* C9H4Cl6O4 (P21): r²SCAN bandgap (r2SCAN, SOC not included) 3.94 eV
* Cs2Li3GaO4 (Ibam): r²SCAN bandgap (r2SCAN, SOC not included) 4.63 eV
* GeInLaSe4 (P21): r²SCAN bandgap (r2SCAN, SOC not included) 1.20 eV
* Cd2Cs2F7Tl (I4/mmm): r²SCAN bandgap (r2SCAN, SOC not included) 4.77 eV
* Ba3O18P4V2 (P-1): r²SCAN bandgap (r2SCAN, SOC not included) 1.99 eV
* Ba2HIO (C2/m): r²SCAN bandgap (r2SCAN, SOC not included) 3.31 eV
* BiSe2 (C2/m): r²SCAN bandgap (r2SCAN, SOC not included) 1.07 eV
* Ba2BiNbO6 (R-3): r²SCAN bandgap (r2SCAN, SOC not included) 2.43 eV; vs experiment: Ba2BiNbO6 (double perovskite, R-3): band gap = 2.8 eV (film, 300 K, UV-vis-NIR absorption)